Calculations on tetragonal Sr₃MnTiO₇ (space group No. 107) with r²SCAN+U yield a linear pressure coefficient of E_g of 27.7 meV/GPa, a calculated band-gap deformation potential dE_g/d ln V of -4.23 eV, a calculated dE_g^dir/d ln V of -4.23 eV, a d ln M/d ln V of 0.45 and a bulk modulus of 153 GPa.
With r2SCAN meta-GGA, we obtain for trigonal TlCaBiF₆ (space group No. 163) an E_above_hull of 118 meV/atom, a cohesive energy (E_coh) of 4.20 eV per atom, a density ρ of 5.18 g cm⁻³ and a formation energy E_f calculated with spin–orbit coupling (SOC) of -2.806 eV per atom.
Calculations on the (10-14) surface plane of rhombohedral CaPaSb₂ (space group No. 166) with r2SCAN meta-GGA yield a surface energy γ of 0.56 J m⁻².
Calculations on kesterite-type Cu₂ZnSnS₄ (at T = 300 K) with r2SCAN meta-GGA yield a phonon thermal conductivity of 9.4 W/mK, a κ_lat without phonon-isotope scattering of 9.5 W/mK, a lattice thermal conductivity at a grain size of 100 nm of 3.7 W/mK, a lattice heat diffusivity of 4.9 mm²/s, a C_V of 1.91 MJ/(m³ K) and a heat-capacity-weighted anharmonic phonon linewidth as a percentage of frequency of 2.1. In the lab, it shows a thermal conductivity of 5.1 W/(m K) (single crystal, 295 K, 3-omega method).
Calculations on cubic MgTiIrGa (space group No. 216) with PET-OMAD-S (machine-learned potential) yield a compression modulus of 150 GPa.
Calculations on monoclinic CuAl₂Cl₈ (space group No. 14) with r²SCAN+rVV10 yield a vibrational Helmholtz energy A_vib at 50 K of 37 meV/atom, a vibrational Helmholtz energy A_vib at 100 K of 32 meV/atom, a vibrational Helmholtz energy A_vib at 200 K of 12 meV/atom, a vibrational Helmholtz energy A_vib at 298 K of -19 meV/atom, a vibrational Helmholtz energy A_vib at 600 K of -154 meV/atom and a vibrational Helmholtz energy A_vib at 1000 K of -392 meV/atom.
With DFT (PBEsol), we obtain for tetragonal LiZrPdGa (space group No. 119) (remark: doubtful) an average high-frequency dielectric constant of 20.56 and a n_∞ (orientational average) of 4.534.
Calculations on Na4OBr2 (space group I4/mmm) with r2SCAN meta-GGA yield a calculated E_gap of 2.68 eV.
With r2SCAN meta-GGA, we obtain for rhombohedral La₂TiInO₆ (space group No. 148) a highest spin magnetic moment among all atomic sites of 0.672 μB.
Calculations on Y2PdPt4Si3 (space group P-4m2) with r2SCAN meta-GGA yield an average Bader volume of Y of 14.8 Å3, an average Bader volume of Pd of 17.3 Å3, an average Bader volume of Pt of 23.3 Å3 and an average Bader volume of Si of 12.0 Å3.
Calculations on monoclinic V₂MnPd₆ (space group No. 12) with r2SCAN meta-GGA yield a vanadium site moment of -1.95 μB and a manganese site moment of 3.94 μB.
Calculations on monoclinic CaLaY₂S₄ (space group No. 10) with r2SCAN meta-GGA yield an imaginary part of the interband dielectric function at 3 eV of 0.97 and an imaginary part of the interband dielectric function at 5 eV of 3.5.